Measured properties

Ca2In4Au3 (Pnma, Z = 4, diffraction) was studied experimentally, and its unit-cell volume equals 825.4 Å³.
SrYSi4N7 (P63mc, 26 atoms per cell, diffraction) was studied experimentally, and its unit-cell volume equals 300.8 Å³.
As measured, Ca(OH)2 (P-3m1, Z = 1) is found to have a unit-cell volume of 54.49 Å³.
As measured, BeCl2 (Ibam, Z = 4, diffraction) is found to have a unit-cell volume of 270.9 Å³.
As measured, Dy2Ti2O7 (cubic pyrochlore, Fd-3m, 88 atoms per cell, powder X-ray diffraction) is found to have a unit-cell volume of 1034 Å³.
As measured, SrBe13 (NaZn13 type, Fm-3c, 112 atoms per cell) is found to have a unit-cell volume of 1141 Å³.
CaCl2 (Pnnm, 6 atoms per cell, diffraction) was studied experimentally, and its unit-cell volume equals 168.5 Å³.
As measured, RbHoO2 (α-NaFeO2 type, R-3m, hexagonal axes, Z = 3) is found to have a unit-cell volume of 201.1 Å³.